Computed values

When ZrLiAg (space group P4/nmm) is calculated with hybrid DFT (HSE06), the enthalpy of formation is -0.01 eV per atom. We ran DFT (r2SCAN) on Sr3Al4O9 (space group P-1) and found that its implicit (volume expansion) part of the temperature derivative of the energy gap at room temperature is -0.15 meV/K, its zero-point lattice expansion (ZPLE) contribution to the band gap ZPR is -34 meV and its ΔE_g(300 K) from thermal expansion (incl. zero-point) is -62 meV. We ran r²SCAN+rVV10 on KY3Ag2Se6 (space group C2/m) and found that its conduction-band effective mass is 0.70 m0. When MnRhPtGa (space group I-4m2) is calculated with DFT (r2SCAN), the Mn-site V_zz is -1.72 ×10²¹ V/m², the η_Q(Mn) is 0.00, the abs(C_Q) for Mn is 13.8 MHz, the position of the highest-frequency peak in the manganese NQR spectrum is 4.13 MHz, the Rh-site V_zz is 5.17 ×10²¹ V/m² and the η_Q(Rh) is 0.00. When La4O4(PO4)Cl (space group Pmn21) is calculated with DFT (r2SCAN), the effective hole mass along the crystallographic c axis is 2.3 m0, the hole effective mass along [010] is 2.6 m0 and the hole eff. mass (a direction) is 3.2 m0. When Ta2VRu5 (space group Pbam) is calculated with DFT (r2SCAN), the Ta 5d orbital occupancy per atom is 3.8, the band center ε_5d − E_F of occupied Ta states is -3.34 eV, the V 3d orbital occupancy per atom is 3.7, the band center ε_3d − E_F of occupied V states is -2.65 eV, the Ru 4d orbital occupancy per atom is 7.3 and the band center ε_4d − E_F of occupied Ru states is -2.95 eV. When tetragonal Mo5Si3 (space group I4/mcm) (at 6 GPa) is calculated with DFT (PBEsol), the volume is 13.7 A^3/atom. When Mo5Si3 (I4/mcm) at ambient pressure is measured, the volume is 14.17 Å³/atom (diffraction). We ran DFT (r2SCAN) on Gd3Cu2Ge4 (space group C2/m) and found that its volume is 20.1 A^3/atom. We ran DFT (r2SCAN) on K2SrV4O12 (space group P4/nbm) and found that its maximum phonon frequency is 1030 cm-1, its frequency of the uppermost LO branch as q → 0 is 1023 cm-1, its phonon band centre is 370 cm-1, its Debye temp. (from avg. phonon frequency) is 711 K, its largest phonon band gap is 101 cm-1 and its ZPE is 68.9 meV atom⁻¹. We ran DFT (r2SCAN) on Sr3GaN3 (space group R3m) and found that its mean atoms-in-molecules (AIM) charge on Sr is 1.42 e, its mean atoms-in-molecules (AIM) charge on Ga is 1.27 e and its mean atoms-in-molecules (AIM) charge on N is -1.84 e. We ran DFT (PBEsol) on Co6Mg3Al2Si (space group Immm) (P = 3 GPa) and found that its volume is 11.6 A^3/atom. When an interstitial fluorine atom (F_i) in Ge2SbTe4 (space group C2/m) is calculated with r²SCAN+rVV10 (remark: with the framework broken), the binding energy of a single interstitial F atom is 2.64 eV. When SrLa2Sn2 (space group P4/mbm) is calculated with DFT (r2SCAN), the mean Bader basin volume V_Bader of Sr is 25.0 Å^3, the mean Bader basin volume V_Bader of La is 27.6 Å^3 and the mean Bader basin volume V_Bader of Sn is 46.5 Å^3. When Pb3SnS4 (space group R-3m) is calculated with PET-MAD-S 1.6 (machine-learned potential), the wavenumber of the lowest-lying optical phonon at the Brillouin zone centre (negative if imaginary) is 24.26 cm-1. When KDyS2(10-14)/BaSnO3(110), coincidence cell 4 is calculated with r²SCAN+rVV10, the ideal work of separation (W_sep) is 0.829 J/m², the shortest nearest-neighbor distance across the interface is 2.22 Å and the interface dipole is -0.0263 eV. When carbon incorporated on the oxygen sublattice (C_O) in hexagonal La2O3 (space group P-3m1) is calculated with hybrid DFT (HSE06) (remark: the host may rearrange around C_O(+2)), the μ_spin(q = +2) is 2 Bohr magnetons. When Cs2SrU2S7 (space group I4/mmm) is calculated with r²SCAN+rVV10, the enthalpy of formation is -1.74 eV per atom. We ran hybrid DFT (HSE06) on the (001) facet of GdMoO4Cl (space group C2/m) (top layer O, then Mo, from the bulk band edges) and found that its surface ionization potential (IP) is 8.80 eV. We ran r²SCAN+rVV10 on Ba2MgSbAs (space group Cmc21) (at 600 K) and found that its intragranular κ_lat along the a axis (grain size 100 nm) is 0.73 W/m-K, its b-axis lattice thermal conductivity of a single 100 nm grain is 0.41 W/m-K and its c-axis lattice thermal conductivity of a single 100 nm grain is 0.61 W/m-K. When CuCr3(PO4)4 (space group Pm) (at a temperature of 600 K) is calculated with r²SCAN+U, the third-order force as a percentage of the second-order force for classical thermal displacements is 19, the percentage contribution of four-phonon processes to the scattering of heat-carrying phonons is 9 and the percentage of lattice thermal conductivity from wave-like tunnelling is 9. When Ga2AlAsSe3 (space group Cm) is calculated with DFT (r2SCAN) (remark: signs depend on the cell's orientation), the SHG tensor component d32 is -31.7 pm/V, the SHG tensor component d11 is 26.1 pm/V, the SHG tensor component d13 is -24.4 pm/V, the SHG tensor component d33 is 16.0 pm/V, the SHG tensor component d31 is 12.4 pm/V and the SHG tensor component d12 is -8.83 pm/V. We ran DFT (r2SCAN) on Sr2ZrSe4 (space group Pbca) and found that its enthalpy of formation is -1.96 eV per atom. When BaLaI5 (space group C2/c) is calculated with evGW+BSE (remark: doubtful), the electron–hole binding energy of the lowest direct excitonic state is 0.681 eV and the n at 589 nm including e–h interaction is 2.143. When L21 Ru2HfAl is calculated with DFT (r2SCAN), the imaginary part of the dielectric constant due to interband transitions at 0.5 eV is 66, the imaginary part of the dielectric constant due to interband transitions at 0.75 eV is 11, the imaginary part of the dielectric constant due to interband transitions at 1 eV is 18, the imaginary part of the dielectric constant due to interband transitions at 1.25 eV is 9.2, the imaginary part of the dielectric constant due to interband transitions at 1.5 eV is 6.2 and the imaginary part of the dielectric constant due to interband transitions at 2 eV is 17.